Calculated properties

When CeMgN2 (space group Pnma) is calculated with HSE06 hybrid DFT, the computed energy band gap is 1.49 eV.
We ran HSE06 hybrid DFT on C11H13N5O5 (space group P1) and found that its computed energy band gap is 4.05 eV.
We ran HSE06 hybrid DFT on RbLu(SO4)2 (space group P2/c) and found that its computed energy band gap is 7.97 eV.
When TiWAl (space group I4mm) is calculated with optB88-vdW, the computed energy band gap is 0.00 eV.
We ran HSE06 hybrid DFT on NbNi4Al (space group F-43m) and found that its computed energy band gap is 0.00 eV.
When Tl2HgSnTe4 (space group I-42m) is calculated with HSE06 hybrid DFT, the computed energy band gap is 0.76 eV.
When ordered TiIn0.5Al0.5 (space group P4/mmm) (-1.6% isotropic strain within the (100) plane) is calculated with DFT (PBEsol), the computed energy band gap is 0.00 eV.
We ran HSE06 hybrid DFT on the magnesium copper phosphide MgCu4P2 (space group P42/mnm) (-1.6% isotropic strain within the (001) plane) and found that its computed energy band gap is 0.00 eV.
We ran r²SCAN+U+rVV10 on the cesium cobalt rhodium chloride CsCo2RhCl8 (space group R-3) and found that its computed energy band gap is 1.91 eV.
We ran HSEsol on an atomically thin sheet of palladium selenide Pd2Se3 (space group Cmcm) (3 layers thick) and found that its computed energy band gap is 1.15 eV.
We ran HSE06@PBE on sodium metaantimonate (NaSbO3) (space group Cmcm) (+2% uniaxial deformation along [010]) and found that its computed energy band gap is 2.37 eV. Experimentally, unstrained NaSbO3 (ilmenite, R-3) has a band gap of 3.6 eV.
When niobium monoarsenide (NbAs) (space group R3m) (lattice parameters set to ZrAs values) is calculated with HSE06 hybrid DFT, the computed energy band gap is 0.00 eV. As measured, unstrained NbAs (I41md) has a band gap of 0 eV (metallic, no gap).